Formula & Symmetry & System & Method & Remark & Result & measured \\
\hline
TaOBr3 & C2/m & - & r2SCAN+rVV10 & - & distance to the convex hull 0.0 meV atom⁻¹; cohesive energy per atom 4.78 eV atom⁻¹; crystal density 5.62 g/cm3; formation energy E$_{f}$ calculated with spin–orbit coupling (SOC) -1.647 eV atom⁻¹ & - \\
Rb$_{2}$SeCl$_{4}$I$_{2}$ & I4/m, No. 87 & - & MACE-MPA-0 (machine-learned potential) & - & elastic stiffness c44 2.48 GPa; Poisson's ratio (Voigt–Reuss–Hill average) 0.330 & - \\
ZnIn$_{2}$Sn & P4/mmm, No. 123 & - & r²SCAN & - & volume-normalized absorption cross section of a small nanosphere in water (400–700 nm) 3.0 μm²/μm³; volume-normalized absorption cross section of a small nanosphere in water (700–1350 nm) 0.79 μm²/μm³ & - \\
Mg$_{2}$Au$_{3}$Zn & P4/mmm, No. 123 & - & r²SCAN & - & reflectance at 450 nm 85 %; reflectance at 550 nm 86 %; reflectance at 633 nm 83 %; reflectance at 650 nm 81 % & - \\
CsBr (110) [Pm-3m] with a ZnTe (110) [F-43m] overlayer & - & - & r2SCAN+rVV10 & - & interface separation energy 0.223 J m⁻²; minimum atom–atom distance between film and substrate 3.99 Å; dipole-induced potential shift at the interface 0.158 eV & - \\
UV$_{2}$ & Fd-3m, No. 227 & - & r²SCAN & - & mean density of states in a window of roughly ±0.4 eV centred on E$_{F}$ 1.618 states/eV per atom & - \\
Ti2NiIrCu2Ga2 & P-4m2 & - & r²SCAN & - & interband ε$_{2}$ at 3 eV 15; interband ε$_{2}$ at 5 eV 11 & - \\
Sr3Ga2Si4 & C2/m & - & r²SCAN & - & elastic stiffness C44 38.1 GPa; elastic stiffness C55 34.3 GPa; elastic stiffness C66 48.8 GPa; elastic stiffness C15 2.4 GPa; elastic stiffness C25 -5.9 GPa; elastic stiffness C35 -8.2 GPa & - \\
Yb2Ni12P7 & P-6 & - & HSE & - & magnetic moment per atom 0.1 μB per atom & - \\
Cs$_{2}$Sr(N$_{3}$)$_{4}$ & Cmcm, No. 63 & - & r²SCAN & - & mean atomic volume 18 Å^3/atom & volume 18.13 Å³/atom (diffraction) \\
Mg$_{3}$BN$_{3}$ & P4/mmm, No. 123 & under uniaxial strain of -2.4% in the [110] direction & GGA-PBEsol & - & lowest q = 0 optical phonon frequency ν$_{opt}$ (minus sign if imaginary) 138.5 cm^-1; isotropic average of the lattice thermal conductivity tensor at 300 K 16.00 W/mK; phonon thermal conductivity κ$_{ph}$ in the plane normal to c at 300 K 18.40 W/mK; lattice thermal conductivity in the c direction at 300 K 11.19 W/mK; orientation-averaged phonon thermal conductivity at 300 K for isotopically pure material 16.43 W/mK & - \\
HfZrO$_{4}$ & Pc, No. 7 & vacancy on the Hf sublattice adjacent to a vacancy on the O sublattice (V$_{\mathrm{Hf}}$–V$_{\mathrm{O}}$), ordered alloy structure & HSE & v_Hf–v_O(-6) may not be converged; shallow levels aren't counted & min. stable charge state -6 e & - \\
Rb$_{3}$Ag$_{2}$ZnF$_{9}$ & P-3m1, No. 164 & - & r²SCAN & - & zz component of the Ag electric-field-gradient tensor in its principal axis system 3.65 ×10²¹ V/m²; EFG asymmetry parameter η at the Ag site 0.02; zz component of the Zn electric-field-gradient tensor in its principal axis system 1.30 ×10²¹ V/m²; EFG asymmetry parameter η at the Zn site 0.13; magnitude of e²qQ/h at the Zn site 3.84 MHz; highest pure quadrupole resonance frequency of zinc 1.15 MHz & - \\
Ba$_{3}$ZnON$_{2}$ & P4/mmm, No. 123 & - & r²SCAN & - & zz component of the Zn electric-field-gradient tensor in its principal axis system -20.4 ×10²¹ V/m²; EFG asymmetry parameter η at the Zn site 0.00; magnitude of e²qQ/h at the Zn site 60.2 MHz; highest pure quadrupole resonance frequency of zinc 18.1 MHz; zz component of the O electric-field-gradient tensor in its principal axis system -2.31 ×10²¹ V/m²; EFG asymmetry parameter η at the O site 0.00 & - \\
rock-salt YSe & Fm-3m & (100) surface, ending in YSe over YSe & r²SCAN & - & Y surface-atom displacement along the outward normal, referenced to the slab center -0.20 Å; Se surface-atom displacement along the outward normal, referenced to the slab center 0.33 Å & - \\
TaMnCoRu & F-43m, No. 216 & 99Ru Mössbauer spectrum & r²SCAN & - & ruthenium isomer shift referenced to metallic ruthenium 0.04 mm/s; nuclear quadrupole coupling constant of ruthenium 0.00 mm/s & - \\
Ba$_{2}$OTe (001) [P4/nmm]/PrSF (001) [P4/nmm] interface & - & - & r2SCAN+rVV10 with HSE06 band edges & 4f levels left out & valence band offset of Ba$_{2}$OTe with respect to PrSF 2.01 eV; conduction band offset of Ba$_{2}$OTe with respect to PrSF 2.35 eV & - \\
W$_{3}$Mo$_{9}$Ge$_{4}$ & Pm, No. 6 & - & r²SCAN & - & density of states at the Fermi level 0.46 per eV per atom & - \\
Sc$_{2}$Zr$_{2}$Ir$_{3}$ & R-3m, No. 166 & - & r²SCAN & - & unscreened free-carrier plasma energy ħω_p 4.08 eV; minimum unscreened plasma energy over polarizations 3.11 eV; energy of the lowest-lying plasmon 13.55 eV; solar absorptance α$_{s}$ (opaque) 51 %; VLT (10 nm film) 24 %; spectral extent of optical hyperbolicity 0.00 eV & - \\
Mg3TeO6 & R3 & at 300 K & r²SCAN & - & κ$_{L}$ along a 11 W/mK; lattice contribution to the b-axis thermal conductivity 11 W/mK; κ$_{ph}$ ∥ c 11 W/mK & - \\
Tb$_{2}$BiO$_{2}$ & I4/mmm, No. 139 & (100) surface, film thickness 5.8 Å & GGA-PBEsol & - & magnetic moment per atom 2.4 μB per atom & - \\
monoclinic Y$_{2}$MoO$_{6}$ & - & p-type conduction & HSE06 with spin–orbit coupling & - & absolute Seebeck coefficient S(T = 300 K) at doping level N = 1e+18 cm⁻³ 655 μV K⁻¹; absolute Seebeck coefficient S(T = 300 K) at doping level N = 1e+19 cm⁻³ 456 μV K⁻¹; absolute Seebeck coefficient S(T = 300 K) at doping level N = 1e+20 cm⁻³ 255 μV K⁻¹; absolute Seebeck coefficient S(T = 300 K) at doping level N = 1e+21 cm⁻³ 38 μV K⁻¹ & - \\
Mo$_{3}$Al$_{2}$ & P4/mbm, No. 127 & - & SOGGA11 & - & mean atomic volume 15 Å^3/atom & - \\
WPtCu & I4mm, No. 107 & - & r²SCAN & - & mean density of states in a window of roughly ±0.2 eV centred on E$_{F}$ 0.437 states/eV per atom; average band velocity magnitude at E$_{F}$ 5.084 10⁵ m/s; unscreened plasma energy averaged over polarisation directions 5.238 eV; in-plane Drude plasma frequency 5.721 eV; bulk resistivity × MFP, directional mean 11.40 10⁻¹⁶ Ω m²; in-plane ρ$_{0}$ × λ (⊥ c) 9.691 10⁻¹⁶ Ω m² & - \\